First-principles data

## Cd₃Te₂Se (space group Cc), vanadium dopant on a Cd site, site 4a at 0 0.08 0, in the growth that favours it most
r2SCAN+rVV10 with HSE06 band edges results
formation energy with the Fermi level at midgap: 1.20 eV

## ScAu (space group Cmcm)
r2SCAN meta-GGA results
volume: 20.0 Å³ per atom
observed: ScAu (Pm-3m): volume 19.14 Å³/atom (diffraction)

## La₂Si₃O₉ (space group P6₃/m), electrons in the conduction band
HSE06 + SOC results
thermopower at 300 K for a doping level of 1e+18 cm⁻³: -505 μV/K
thermopower at 300 K for a doping level of 1e+19 cm⁻³: -309 μV/K
thermopower at 300 K for a doping level of 1e+20 cm⁻³: -137 μV/K
thermopower at 300 K for a doping level of 1e+21 cm⁻³: -57 μV/K

## MgPt2Si2 (space group C2/m)
r2SCAN meta-GGA results
single-crystal elastic constant C44: 36.3 GPa
single-crystal elastic constant C55: 41.2 GPa
single-crystal elastic constant C66: 77.5 GPa
single-crystal elastic constant C15: -1.3 GPa
single-crystal elastic constant C25: -2.2 GPa
single-crystal elastic constant C35: -6.4 GPa

## TiTeS (space group P2₁/m)
r2SCAN+rVV10 results
absorption cross section per unit volume of a small sphere in water from 400 to 700 nm: 17 μm²/μm³
absorption cross section per unit volume of a small sphere in water from 700 to 1350 nm: 5.7 μm²/μm³

## amorphous Si26Ag16S58
r2SCAN+rVV10 results
remark: a learned potential made the glass
harmonic specific heat at 500 K: 0.542 kJ/(kg K)
harmonic specific heat at 600 K: 0.552 kJ/(kg K)

## Ba₂Ir₃As₄ (space group Fmmm)
r2SCAN meta-GGA results
DOS at E_F: 0.72 per eV per atom

## hexagonal BiPO4 (space group P3121)
r2SCAN shifted to the HSE06 gap + SOC results
static index of refraction (electronic only): 1.86
high-frequency dielectric constant ε_∞: 3.46
optical constant n at 589 nm: 1.90
long-wavelength Δn: 0.058
birefringence at a wavelength of 589 nm: 0.062
reciprocal dispersive power: 30

## ferroelectric orthorhombic hafnium oxide
r2SCAN+rVV10 results
formation energy: -3.85 eV/atom
observed: HfO2 (phase not stated): formation enthalpy -1118 kJ/mol (298 K)

## C6H8AuCl5N4 (space group C2/c)
r2SCAN+rVV10 results
single-crystal elastic constant C46: 4.0 GPa

## Au5Ga (space group P21/m)
r2SCAN meta-GGA results
D(E_F) with spin-orbit interaction: 0.26 per eV per atom

## Rb₈ZrMo₆O₂₄ (space group C2/m)
r2SCAN meta-GGA results
E_above_hull: 0.0 meV per atom
cohesive energy: 5.29 eV/atom
density: 4.03 g/cm^3

## B-type erbium monosilicate
r2SCAN meta-GGA results
erbium 5d occupation number per atom: 1.2
DOS-weighted average of E − E_VBM over occupied Er 5d states: -2.47 eV
silicon 3p occupation number per atom: 0.9
DOS-weighted average of E − E_VBM over occupied Si 3p states: -3.88 eV
oxygen 2p occupation number per atom: 5.0
DOS-weighted average of E − E_VBM over occupied O 2p states: -2.05 eV

## ZrVO₄F (space group C2/m)
r2SCAN meta-GGA results
incompressibility: 130 GPa

## A15 Nb₃Ir
r2SCAN meta-GGA results
incompressibility: 236 GPa

## CuBeGaSe3 (space group Cm)
HSE06 + SOC results
S (undoped, 900 K): -486 μV/K